## Pt3TeS2Se3 (space group Cm), -3% uniaxial strain along [010]
HSE06+D3(BJ) results
volume: 19.1 Å³/atom

## tetragonal V5MoSi2 (vanadium molybdenum silicide) (space group No. 115)
r2SCAN meta-GGA results
volume: 13.1 Å³/atom

## orthorhombic NbPt3Si (niobium platinum silicide) (space group No. 63)
r2SCAN meta-GGA results
volume: 15.3 Å³/atom

## hexagonal Pd-Co compound PdCo3 (space group No. 187)
MACE-MPA-0 (machine-learned potential) results
volume: 12.2 Å³/atom

## tetragonal Ba-Au-Zn-Sn compound BaAuZn2Sn (space group No. 107)
r2SCAN meta-GGA results
volume: 24.1 Å³/atom

## trigonal Sn3WS2Se6 (space group No. 156)
r²SCAN+rVV10 results
volume: 24.2 Å³/atom

## hexagonal Cr2CN (space group No. 187), SL with (m, n) = (1, 1)
GGA-PBEsol results
volume: 8.0 Å³/atom

## CdZn3S3Te (space group P3m1), at 0.5 GPa
r2SCAN meta-GGA results
volume: 23.0 Å³/atom

## Ga2Ca3Ge3O12 garnet
r2SCAN meta-GGA results
volume: 11.5 Å³/atom
lab value: volume 11.51 Å³/atom (300 K, diffraction)

## KSeH (space group P21/m)
r²SCAN+rVV10 results
volume: 24.9 Å³/atom

## NbTiAlC (space group No. 194), substitutionally disordered alloy
r2SCAN meta-GGA results
volume: 14.2 Å³/atom

## monoclinic PtSbSe4 (space group No. 12)
r²SCAN+rVV10 results
volume: 24.0 Å³/atom